Calculated properties

Ca3Pd6Sn5 (#59); r²SCAN; 4d-projected electron count per Pd site in the occupied bands 9.4; occupied Pd 4d band center relative to the Fermi level -3.12 eV; 5s-projected electron count per Sn site in the occupied bands 1.5; occupied Sn 5s band center relative to the Fermi level -7.55 eV; 5p-projected electron count per Sn site in the occupied bands 3.0; occupied Sn 5p band center relative to the Fermi level -2.93 eV
Ga3AlBAs5 (#8), (010) face, 3.9 Å thick layer; HSE06; surface electron affinity χ 3.5 eV
BaY2Ge3O10 (P21/m); HSE06; theoretical minimum direct energy gap 5.51 eV; theoretical band gap in the presence of spin-orbit coupling 5.51 eV
Ca2Ni3CuGe4 (#115); r²SCAN; density of electronic states at εF 0.47 per eV per atom
Zr4AuGa3 (#25); r²SCAN; Re(ε) at 633 nm -0.13; ε2 at 633 nm 13
MgSnF4 (P-1); derived from HSE06, and from the study of self-trapping (r²SCAN, with the carrier's self-interaction removed), with any spin-orbit correction; theoretical Eg (incl. any SOC shift) − STH level depth 2.08 eV
MgPd2Si2 (Cmcm); PBEsol; DOS near EF (about ±0.4 eV) 0.299 states/eV per atom
Ce2Cr2Si2C (C2/m); r²SCAN; average QTAIM charge of Ce 1.48 e; average QTAIM charge of Cr 0.60 e; average QTAIM charge of Si -1.24 e; average QTAIM charge of C -1.67 e
Ba4In2P (#139); r²SCAN; mean interband ε″ (800–2500 nm) 14
YPd7Si2 (#139); r²SCAN; L* (CIELAB colour) 78; CIE 1976 a* coordinate -2; b* coordinate in CIELAB colour space 0.00; colour coordinate C* (CIELAB) 2
SrAg2GeSe2S2 (#5); r²SCAN (remark: signs depend on the cell's orientation); piezoelectric coefficient e14 0.12 C m⁻²; piezoelectric coefficient e16 -0.06 C m⁻²; piezoelectric coefficient e21 0.05 C m⁻²; piezoelectric coefficient e22 -0.21 C m⁻²; piezoelectric coefficient e23 -0.39 C m⁻²; piezoelectric coefficient e25 0.28 C m⁻²
vacancy-ordered double perovskite rubidium hexachloropalladate (#225), (111) face, outermost layer RbCl3, subsurface Pd, from the bulk band edges; r²SCAN+rVV10; surface electron affinity χ 5.7 eV
Na2HgIn2I6 (#2); r²SCAN+rVV10; DOS-weighted average of E − E_VBM over occupied I 5p states -1.78 eV
strontium hexahydroxozincate (#14), conduction electrons; r²SCAN with spin–orbit coupling; thermopower at 900 K for a doping level of 1e+18 cm⁻³ -523 uV/K; thermopower at 900 K for a doping level of 1e+19 cm⁻³ -326 uV/K; thermopower at 900 K for a doping level of 1e+20 cm⁻³ -147 uV/K
cuprous oxide (#74), conduction electrons; r²SCAN with spin–orbit coupling (remark: The undoped crystal's own electrons and holes change the coefficient by 10 μV/K or more up to 10¹⁸ per cm³ at 300 K, up to 10¹⁹ at 600 K and up to 10¹⁹ at 900 K, and the second set's often at heavier doping and lower temperature too. Those values hang on the overlap, and on giving electrons and holes the same relaxation time. r2SCAN can close a real gap. HSE06 gives these bands a gap of 0.80 eV); largest ratio of power factor to scattering time at 300 K 1.1 ×10¹⁰ W/(m K² s); largest ratio of power factor to scattering time at 600 K 3.2 ×10¹⁰ W/(m K² s); largest ratio of power factor to scattering time at 900 K 5.8 ×10¹⁰ W/(m K² s)
CaPtAg (#74); r²SCAN; ε″ (interband, 3 eV) 9.9; ε″ (interband, 5 eV) 4.7
Nb3In (#223), Nb-site Ta (TaNb), substitution level 1/24; r²SCAN+SOC; substitutional energy 0.1 eV
Y2SiGeO7 (#78); PBEsol; electron band mass 0.52 m0
La3Zn3Al (C2/m); r²SCAN; width of the photon-energy range with hyperbolic dispersion 0.00 eV; mean interband ε″ (800–2500 nm) 47
MnCo4Ni8 (#12), (100) face, 3.9 Å thick layer; r²SCAN; theoretical band gap Eg 0.0 eV
LiSrBi (#62), p-type transport; r²SCAN with spin–orbit coupling (remark: The undoped crystal's own electrons and holes change the coefficient by 10 μV/K or more up to 10¹⁸ per cm³ at 600 K and up to 10¹⁹ at 900 K, and the second set's often at heavier doping and lower temperature too. Those values hang on the gap, and on giving electrons and holes the same relaxation time. r2SCAN usually makes a gap too narrow); thermopower at 600 K for a doping level of 1e+18 cm⁻³ 351 uV/K; thermopower at 600 K for a doping level of 1e+19 cm⁻³ 247 uV/K; thermopower at 600 K for a doping level of 1e+20 cm⁻³ 103 uV/K
RbLiGeBr4 (#11); r²SCAN with spin–orbit coupling; magnitude of the valence-band spin splitting 0.00 meV; linear-in-k valence-band spin-splitting parameter 0.00 eV Å; spin splitting of the conduction band 0.00 meV; conduction-band spin-splitting coefficient α 0.00 eV Å
ordered Sr0.5Ca0.5SO4 (#2); a hybrid's calculation of manganese's light (HSE06 ΔSCF on r²SCAN+U's structure, scaled to measurement); emission energy Eem of Mn²⁺ 2.53 eV
In6Te7 (#11); r²SCAN+rVV10; calculated density 6.48 g cm⁻³; formation energy with respect to competing phases 55 meV/atom; cohesive energy of the solid 2.95 eV per atom; DOS at EF 0.04 per eV per atom
lithium orthoantimonate (#13), O-site F (FO), 4g position, fractional coordinates 0.26, 0.14, 0.02, growth environment where the defect forms most readily; r²SCAN with HSE06 band edges; defect formation energy at mid-gap 0.25 eV
ordered CuAlTe1.5Se0.5 (#5), (110) face, outermost layer Se, subsurface Al and, on the other side, outermost layer Cu, subsurface Te and Cu; r²SCAN+rVV10; averaged surface energy E_surf 0.55 J/m^2; mean surface stress (fxx + fyy)/2 (tension positive) 0.1 N/m
Sc4Pb2O (#139); r²SCAN; cell volume per atom 21 Å³ per atom
cadmium diarsenide (#98); ensemble Monte Carlo (on r²SCAN's valleys corrected by HSE06) (remark: with couplings borrowed from higher states); percentage fall in electron velocity from its maximum on doubling the field 19 %; electron peak velocity v_peak 1.03 10⁷ cm/s; field E at which electron vd reaches 90% of v_max 11 kV/cm; MC-simulated electron mobility μn along the applied field 960 cm²/Vs; electron ⟨v⟩ over the first 50 nm travelled at F = 100 kV/cm 3.30 10⁷ cm/s
Ba2RhSn6 (#164); r²SCAN; L* (CIELAB colour) 80; CIE 1976 a* coordinate 0.00; b* coordinate in CIELAB colour space 3; colour coordinate C* (CIELAB) 3
Sr2ZrTiO6 (Fm-3m); PBEsol; formation energy per atom -3.3 eV per atom
Pt5SbSe3 (#4); r²SCAN; formation energy per atom -0.4 eV per atom
K2TlRhCl8 (#10); r²SCAN+rVV10; conduction-band density-of-states effective mass 2.2 m0; effective density of states at the conduction band edge at 300 K 8.2e+19 cm^-3; energy distance from the lowest conduction band to the next 0.40 eV; mh 4.9 m0; density of states effective mass of holes 9.3 m0; hole effective density of states (Nv) at 300 K 7.2e+20 cm^-3